First-principles data

When ZnInLaTe₂Se (Pm) is calculated with MACE-MPA-0 (machine-learned potential), the volume is 35 Å³/atom. When Bi₂Ni (C2/m) is calculated with r2SCAN+rVV10, the volume is 23 Å³/atom. When Ca₃Sr₄Ba₅ (P-1) is calculated with DFT-r2SCAN, the volume is 57 Å³/atom. We ran DFT-PBEsol on Pd₉Mn₃La₂P₄Te₃ (P-6) and found that its volume is 17 Å³/atom. When Y₈CN₃ (R-3m) is calculated with r2SCAN+rVV10, the volume is 21 Å³/atom. When AlIn₄As₅ (Imm2) is calculated with DFT-r2SCAN, the volume is 27 Å³/atom. We ran DFT-PBEsol on HfScC₂ (P6₃/mmc) and found that its volume is 12 Å³/atom. We ran DFT-r2SCAN on Al₁₅YEr₄ (R-3m) and found that its volume is 19 Å³/atom. We ran DFT-r2SCAN on CdGe₈S (R3m) and found that its volume is 23 Å³/atom. Measurements on MgGa2 (P63/mmc) find a volume of 19.01 Å³/atom (diffraction). When MgGa2 (Cmmm) is calculated with DFT-r2SCAN, the volume is 18 Å³/atom. When SrBa₂O₃ (Fddd) is calculated with DFT-r2SCAN, the volume is 20 Å³/atom. When ZnHg₂Cd₂S₅ (R3m) (+1.5% biaxial strain in the (0001) plane) is calculated with PET-OMAD-S (machine-learned potential), the volume is 24 Å³/atom. When In2Fe2SbTe3 (Imm2) is calculated with DFT-PBEsol, the volume is 24 Å³/atom. When Sn₂Ru₂CaB (P4/mmm) is calculated with DFT-r2SCAN, the volume is 18 Å³/atom. When AlGa₂Mn₃ (Cmmm) is calculated with DFT-r2SCAN, the volume is 14 Å³/atom. When MnGeOSe (P21/c) is calculated with DFT-r2SCAN, the volume is 19 Å³/atom. When Ti₃GeCN (P-3m1) is calculated with DFT-r2SCAN, the volume is 12 Å³/atom. When ScMgCsSe₃ (Cmcm) is calculated with DFT-r2SCAN, the volume is 30 Å³/atom. Experimentally, V2O5 (Pmmn) has a volume of 12.65 Å³/atom (diffraction). When alpha-V2O5 (Pmmn) is calculated with B3LYP, the volume is 15 Å³/atom. When Li7TaO6 (R3) (-1.5% biaxial strain in the (11-20) plane) is calculated with DFT-r2SCAN, the volume is 9 Å³/atom. We ran DFT-r2SCAN on Al6O3(PO4)4 (C2) and found that its volume is 13 Å³/atom. We ran DFT-r2SCAN on InPtSr₄ (C2/c) and found that its volume is 37 Å³/atom. When BAl₃AsSb₃ (R3m) is calculated with DFT-HSE06, the volume is 25 Å³/atom. We ran DFT-r2SCAN on Pb₄LiK₂Rb (Cmcm) and found that its volume is 37 Å³/atom.